Simulation summary

## Rb3SrCu2Cl9 (P-3m1)
r²SCAN+rVV10 shifted to the HSE06 gap results
refractive index in the long-wavelength limit: 2.48
ε_inf: 6.14
589 nm refractive index: 1.91
double refraction at long wavelengths: 0.558
Δn(589 nm): 3.617
direct-transition absorption onset at α = 1 × 10⁴ cm⁻¹: 1.39 eV

## Ge2SeS (Pmc21), (010) surface
r²SCAN+rVV10 results
γ_surf: 0.33 J/m²

## PaS2Br2 (C2/m)
r²SCAN+rVV10 results
magnetic moment: 0.20 μB per atom

## Fm-3m TiN(100) on P63/mmc V2AlC(0001)
r²SCAN+rVV10 results
ideal work of separation (W_sep): 3.08 J/m²
shortest interatomic distance across the interface: 2.08 Å
CPD: -2.07 eV

## 1L phosphorene/iridium(100) interface
r²SCAN+rVV10 with HSE06 band edges results
remark: the sheet didn't stay whole; this method failed a lab check: a barrier's change between two contacts, against spectra
n-type Schottky barrier: 0.038 eV
p-type Schottky barrier: 1.48 eV

## V2CS2 (R-3m)
r²SCAN+rVV10 results
3d-projected local density of states at the Fermi level per eV per vanadium atom: 0.58
2p-projected local density of states at the Fermi level per eV per carbon atom: 0.074
3p-projected local density of states at the Fermi level per eV per sulfur atom: 0.16

## SrPb2PtO6 (P21/c)
DFT-r2SCAN results
E_form: -1.37 eV per atom

## VO2 (I4/m), 300 K
r²SCAN+U results
frequency below which phonons contribute 50% of κ_L in 100 nm grains: 114 1/cm
frequency below which phonons contribute 90% of κ_L in 100 nm grains: 272 1/cm

## Rb4KTl3Cl8 (R-3m)
r²SCAN+rVV10 results
elastic constant C11: 32.3 GPa
elastic constant C12: 12.7 GPa
elastic constant C13: 18.7 GPa
elastic constant C33: 25.6 GPa
elastic constant C44: 16.0 GPa
elastic constant C14: -8.7 GPa

## CaSn2O5 (Cmcm)
DFT-r2SCAN results
elastic constant C44: 88.1 GPa
elastic constant C55: 33.5 GPa
elastic constant C66: 29.2 GPa

## Mo2S3Te (P2/m), sheet, 1 layer
r²SCAN+D3(BJ)+SOC results
remark: doubtful
surface ionization potential: 6.16 eV

## Ti3Co2Pd2As4 (Pm)
DFT-r2SCAN results
Bader partial charge averaged over Ti sites: 1.46 e
Bader partial charge averaged over Co sites: -0.16 e
Bader partial charge averaged over Pd sites: -0.48 e
Bader partial charge averaged over As sites: -0.78 e

## TaWSe3Te (Pm)
DFT (LDA) results
N(E) within ~0.4 eV of E_F: 0.471 states/eV per atom

## NbV2Ir3 (P4/mmm)
r²SCAN + SOC results
m_orb(Nb) for M ∥ c: -0.002 Bohr magnetons
m_orb(V) for M ∥ c: 0.055 Bohr magnetons
orbital moment μ_L of V for spins parallel to the a axis: 0.014 Bohr magnetons

## a-Si0.2C0.8 (ρ = 2.629 g/cm³)
r²SCAN+rVV10 results
remark: a learned potential made the glass; this method failed its lab check; its conductivities tend to be low
k_AF (T = 100 K): 0.438 W/m·K
k_AF (T = 150 K): 0.738 W/m·K
k_AF (T = 200 K): 0.986 W/m·K
k_AF (T = 250 K): 1.18 W/m·K
k_AF (T = 400 K): 1.53 W/m·K
k_AF (T = 500 K): 1.66 W/m·K

## La2ScHfPt2 (Ibam)
DFT-r2SCAN results
elastic constant C11: 120 GPa
elastic constant C12: 69.0 GPa
elastic constant C13: 61.3 GPa
elastic constant C22: 134 GPa
elastic constant C23: 70.8 GPa
elastic constant C33: 120 GPa

## tetragonal tin dioxide (101) with an orthorhombic disilicon dinitride oxide (100) overlayer, fit 2
r²SCAN+rVV10 results
shortest interatomic distance across the interface: 1.69 Å

## BiCrO3 (R3c)
r²SCAN+U results
ΔE_hull: 18 meV atom⁻¹
density ρ: 8.58 g/cm3
ΔE_f with SOC: -1.760 eV per atom
observed: BiCrO3 (perovskite, C2/c): density = 8.715 g/cm³ (from unit-cell volume)

## Na2TiWO6 (P4mm)
DFT-r2SCAN results
Ti 3d PDOS per atom integrated over occupied states: 2.0
mean energy of the filled titanium 3d states measured from the valence band edge: -3.17 eV
W 5d PDOS per atom integrated over occupied states: 3.1
mean energy of the filled tungsten 5d states measured from the valence band edge: -4.88 eV
O 2p PDOS per atom integrated over occupied states: 4.9
mean energy of the filled oxygen 2p states measured from the valence band edge: -2.67 eV

## ZnNi3O7 (R-3)
r²SCAN+U results
rms displacement of Zn along c at 298 K: 0.079 Å
root mean square atomic displacement (Zn, ⊥ c, 298 K): 0.079 Å
rms displacement of Ni along c at 298 K: 0.074 Å
root mean square atomic displacement (Ni, ⊥ c, 298 K): 0.054 Å
rms displacement of O along c at 298 K: 0.084 Å
root mean square atomic displacement (O, ⊥ c, 298 K): 0.071 Å

## SrYBi2 (R-3m)
r²SCAN+rVV10 results
V_zz(Sr): -0.59 ×10²¹ V/m²
electric field gradient asymmetry η at the strontium nucleus: 0.00
magnitude of C_Q(Sr): 4.38 MHz
highest NQR transition frequency for Sr: 0.730 MHz
V_zz(Y): -0.24 ×10²¹ V/m²
electric field gradient asymmetry η at the yttrium nucleus: 0.00

## MgCo3Si7 (R-3c)
DFT-r2SCAN results
shortest Co–Si distance: 2.30 Å
shortest Mg–Co distance: 2.89 Å

## xenotime ErPO4
DFT-r2SCAN results
E_form: -3.34 eV per atom
observed: formation enthalpy = -1985 kJ/mol (powder, 298 K, oxide-melt drop solution calorimetry)

## CrF3 (R-3c)
MS2 results
computed smallest direct gap: 3.22 eV

## Ag2CdSnS4 (I-42m), Li dopant on a Cd site, in the growth regime where the defect forms most readily
r²SCAN+rVV10 with HSE06 band edges results
ΔH_f (E_F = E_VBM + E_g/2): 0.34 eV

## MgZnO2(010) slab (Pna21), MgZnO2 termination above MgZnO2, pattern: 2 of 2 that end so
DFT-r2SCAN results
γ_surf: 1.35 J/m²

## GeSb2Te4 (Pbam)
r²SCAN+rVV10 results
germanium phonon band centre: 114 1/cm
antimony phonon band centre: 99 1/cm
tellurium phonon band centre: 89 1/cm

## Rh3S8 (R-3)
DFT-r2SCAN results
remark: metallic, and in good metals electrons carry most of the heat
Pugh ratio (K/G): 1.67
longitudinal sound velocity v_L: 6.16 km s⁻¹
transverse sound velocity: 3.55 km s⁻¹
mean acoustic wave velocity: 3.94 km s⁻¹
Debye temperature: 459 K
minimal lattice thermal conductivity (k_min): 1.1 W/m·K

## Sb2Se2ICl (C2/m)
rVV10 results
directional harmonic mean hole mass ⟨1/m_h*⟩⁻¹: 0.348 mₑ
Voigt–Reuss–Hill shear modulus: 8.27 GPa
VRH-averaged elastic modulus E: 22.48 GPa
maximum zone-centre phonon frequency ω_max of the modelled cell: 206.9 1/cm
mixing enthalpy with respect to R-3m SbSeCl and R-3m SbSeI: -0.827 meV atom⁻¹
Poisson's ratio ν_H in the Hill approximation: 0.359

## Nb4Mo3Re (Pmmm)
DFT-r2SCAN results
Bader partial charge averaged over Nb sites: 0.72 e
Bader partial charge averaged over Mo sites: -0.52 e
Bader partial charge averaged over Re sites: -1.32 e

## CaZr2S4 (Cmcm)
DFT-r2SCAN results
reflectivity (450 nm): 21 %
reflectivity (550 nm): 24 %
reflectivity (633 nm): 26 %
reflectivity (650 nm): 26 %

## SrGa2O4 (P21/c), Cl dopant on an O site, Wyckoff position 4e (0.15, 0.24, 0.08), at the chemical potential limit most favorable to the defect
r²SCAN with HSE06 band edges results
defect formation energy of the +1 charge state for E_F at the valence band edge: -1.68 eV
defect formation energy of the -1 charge state for E_F at the valence band edge: 6.64 eV